Simulation summary

SCAN+rVV10 predicts that the (001) surface of ScSbO4 [P21/c] (13.2 Å film) has a surface electron affinity of 4.5 eV.
DFT-r2SCAN gives Sc3Ru2Au [P4/mmm] a density of states within about 0.2 eV of the Fermi level of 0.405 states/eV per atom, a Drude plasma energy (along c) of 4.657 eV, a resistivity times mean free path, ρλ (mean over directions) of 15.70 10⁻¹⁶ Ω m², a resistivity times mean free path, ρλ (in the basal plane) of 15.09 10⁻¹⁶ Ω m² and a resistivity times mean free path, ρλ (along c) of 17.08 10⁻¹⁶ Ω m².
DFT-r2SCAN gives Ni2TiGa [P63/mmc] a wavelength (dip in reflectance) of 450 nm and a reflectance (dip in reflectance) of 46 %.
r2SCAN+rVV10 with HSE06 band edges predicts that P63/mmc BN(0001) on P63/mmc MoSe2(0001) has a valence offset (film less substrate) of -1.44 eV and a conduction offset (film less substrate) of 2.68 eV.
DFT-r2SCAN predicts that SrNpO3 [Imma] has an energy above hull of 20 meV/atom, a cohesive energy of 6.35 eV/atom, a density of 7.72 g/cm³ and a formation energy with spin-orbit coupling of -3.415 eV/atom.
In the lab, CuGaSe2 (I-42d) shows a Debye temperature of 275 K (chalcopyrite). DFT-r2SCAN predicts that chalcopyrite CuGaSe2 [I-42d] has a highest phonon frequency of 261 cm-1, a highest longitudinal phonon frequency at gamma of 261 cm-1, a mean phonon frequency of 156 cm-1, a Debye temperature of the mean phonon frequency of 298 K, a widest phonon gap of 27 cm-1 and a zero point energy of 28.9 meV/atom.
DFT-r2SCAN gives Y6As5 [C2/m] a density of 5.21 g/cm³, an energy above competing phases of 20 meV/atom, a cohesive energy of 5.19 eV/atom and a states at Fermi level of 0.25 per eV per atom.
DFT-r2SCAN predicts that Sc3Si5 on a ZnO(10-10) substrate has an interface energy of -3.82 J/m².
DFT-HSE06 gives the Fe_i defect in glassy Hf33.33O66.67 (average over sites) (remark: this method missed its lab check; a learned potential made the glass; only 1 of 5 sites gave a value) a vertical level above valence band (charge +3 to +4) of -0.80 eV, a vertical level below conduction band (charge +3 to +4) of 6.35 eV, a vertical level above valence band (charge +1 to 0) of 5.14 eV and a vertical level below conduction band (charge +1 to 0) of 0.58 eV.
Measurements on GdInO3 (P63cm) find a Néel temperature of 2.1 K (roughly, from the magnetisation) and a Curie-Weiss temperature of -7.41 K (from a Curie–Weiss fit, on a powder). DFT-r2SCAN predicts that GdInO3 [Pnma] has a Neel temperature of 3.0 K, a mean field temperature of 4.1 K, a Curie Weiss temperature of -3.4 K, a magnon bandwidth of 0.32 meV and a fastest magnon speed of 0.11 km/s.
DFT-r2SCAN gives beta-Nb2C [P-31m] (at 300 K) a cubic forces at classical thermal displacements percent of harmonic of 12, a four phonon percent of heat carrying phonons scattering of 9 and a tunnelling percent of conductivity of 0.00.
r2SCAN+SOC predicts that n-type carriers in In2Te3 [Cc] (remark: The undoped crystal's own electrons and holes change the coefficient by 10 μV/K or more up to 10¹⁸ per cm³ at 900 K, and the second set's often at heavier doping and lower temperature too. Those values hang on the gap, and on giving electrons and holes the same relaxation time. r2SCAN usually makes a gap too narrow. HSE06 gives these bands a gap of 1.03 eV) has a Seebeck coefficient at 300 K (doping 1e+18 per cm³) of -239 μV/K, a Seebeck coefficient at 300 K (doping 1e+19 per cm³) of -96 μV/K, a Seebeck coefficient at 300 K (doping 1e+20 per cm³) of -83 μV/K and a Seebeck coefficient at 300 K (doping 1e+21 per cm³) of -59 μV/K.
In the lab, unstrained C18H18Cl2N2O2 (P-1) shows a volume of 10.47 Å³/atom (295 K, diffraction). r2SCAN+rVV10 predicts that C18H18Cl2N2O2 [P-1] (-1% biaxial strain in the (010) plane) has a volume of 9 Å³/atom.
DFT-r2SCAN predicts that RbK2TbV2O8 [P-3m1] has a highest polar longitudinal frequency of 996 cm-1.
r2SCAN+rVV10 gives BaSr2Sb2 [P-3m1] a bulk over shear modulus of 2.03, a longitudinal sound speed of 3.17 km/s, a transverse sound speed of 1.73 km/s, a mean sound speed of 1.93 km/s, a Debye temperature of 165 K and a minimum lattice thermal conductivity of 0.30 W/(m K).
DFT-r2SCAN gives CuAu6In2 [C2/m] a density of 15.32 g/cm³, a mean distance to the nearest neighbour of 2.801 Å, a lattice constant a of 9.427 Å, a lattice constant b of 4.006 Å, a lattice constant c of 8.944 Å and a β of the conventional cell of 108.8 °.
r2SCAN+rVV10 shifted to the HSE06 gap predicts that SrSn2Se3 [Immm] has a refractive index at 589 nm (along a) of 4.96, a refractive index at 589 nm (along b) of 3.98 and a refractive index at 589 nm (along c) of 4.17.
r2SCAN+rVV10 gives the Pt(111)/calcite-structured MgCO3(10−14) interface a spacing of 2.45 Å.
DFT-r2SCAN gives Sr2Rh5Sn4 [Fmmm] an electrons per atom (filled shells, Rh 4d) of 8.6, a band centre from the Fermi level (filled shells, Rh 4d) of -2.27 eV, an electrons per atom (filled shells, Sn 5s) of 1.4, a band centre from the Fermi level (filled shells, Sn 5s) of -7.97 eV, an electrons per atom (filled shells, Sn 5p) of 2.7 and a band centre from the Fermi level (filled shells, Sn 5p) of -3.26 eV.
DFT-r2SCAN predicts that ZrV2Al4 [I4/mmm] has an elastic constant (C11) of 234 GPa, an elastic constant (C12) of 97.5 GPa, an elastic constant (C13) of 45.9 GPa, an elastic constant (C33) of 250 GPa, an elastic constant (C44) of 98.8 GPa and an elastic constant (C66) of 132 GPa.
DFT-r2SCAN predicts that HfZrFe [C2/m] has a sizes of spin moments (with spin-orbit coupling, Zr) of 0.18 μB and a sizes of spin moments (with spin-orbit coupling, Fe) of 1.60 μB.
r2SCAN+rVV10 predicts that monolayer GaTe on RuO2(110) has a unrelaxed work of separation of 0.422 J/m², a spacing of 2.36 Å, a work function of the contact of 5.47 eV and a change of vacuum level on adding the sheet of -0.573 eV.
r2SCAN+U+rVV10 gives MoBr2Cl2 [C2/m] a nearest neighbours (Mo–Cl) of 2.32 Å and a nearest neighbours (Mo–Br) of 2.59 Å.
DFT-r2SCAN predicts that La2Rh2Si [C2/c] has a mean Bader basin volume (La) of 22.0 Å³, a mean Bader basin volume (Rh) of 22.1 Å³ and a mean Bader basin volume (Si) of 19.4 Å³.